Calculated properties

| crystal | space group | case | method | remark | result | measured |
|---|---|---|---|---|---|---|
| Ca3BiAs | Pmmn | - | HSE06 with spin–orbit coupling | - | ratio of electrical conductivity to relaxation time at 600 K without doping 0.00088 ×10¹⁸ per Ω m s; ratio of electrical conductivity to relaxation time at 900 K without doping 0.032 ×10¹⁸ per Ω m s | - |
| Lu2CdO4 | Fd-3m | (311) surface | r²SCAN | - | γ_surf 1.42 J m-2 | - |
| Sr5Ge3 contact to 3C-SiC(001) | - | - | r²SCAN | - | areal energy density of the interface 1.58 J m-2 | - |
| WAlO4 | C2/m | under biaxial strain of -1.2% in the (001) plane | r²SCAN | - | volume per atom 9.8 Å³/atom | unstrained WAlO4 (C2/m): volume = 9.78 Å³/atom (diffraction) |
| SrCu3Ti4O12 | Im-3 | - | r²SCAN | - | net spin moment 0.00 μB per atom | - |
| Y3Cu2Al7 | R-3m | - | r²SCAN | - | bulk modulus 95 GPa | - |
| RbKSc2Sb2O | I4mm | - | vdW-DF-C09 | - | electronic DOS in a window of about ±0.2 eV centered on the Fermi energy 0.058 states/eV per atom | - |
| Na2PaNp2Se6 | C2/m | - | r2SCAN+rVV10 | - | ΔE_hull 38 meV per atom; cohesive energy per atom 4.88 eV/atom; density ρ 6.45 g/cm³; SOC-corrected formation energy -1.642 eV/atom | - |
| Fr3RhH6 | Fm-3m | - | r²SCAN | - | energy separation ΔE to the next valence band 0.00 eV | - |
| C2H12N6O8S2Zn | I-42d | - | r2SCAN with spin–orbit coupling | - | valence-band spin splitting 0.00 meV; conduction-electron spin splitting 0.00 meV | - |
| melt-quenched amorphous Na3.45O65.2K4.09Ba2.31Al3.04Si0.45P21.46 | - | - | r2SCAN+rVV10 | a learned potential made the glass | harmonic heat capacity at 100 K 0.298 J g⁻¹ K⁻¹; harmonic heat capacity at 150 K 0.425 J g⁻¹ K⁻¹; harmonic heat capacity at 200 K 0.527 J g⁻¹ K⁻¹; harmonic heat capacity at 250 K 0.610 J g⁻¹ K⁻¹; harmonic heat capacity at room temperature 0.677 J g⁻¹ K⁻¹; harmonic heat capacity at 400 K 0.780 J g⁻¹ K⁻¹ | - |
| YNiO3 | Pnma | - | r2SCAN+rVV10 | - | electronic DOS in a window of about ±0.4 eV centered on the Fermi energy 0.122 states/eV per atom; spin polarisation of the electronic states near the Fermi level 98.72 %; maximum site-projected spin moment 0.961 μB | YNiO3 (monoclinic perovskite, P21/c): ordered moment = 1.4 μB (for Ni, Ni2+ site of charge-disproportionated structure) |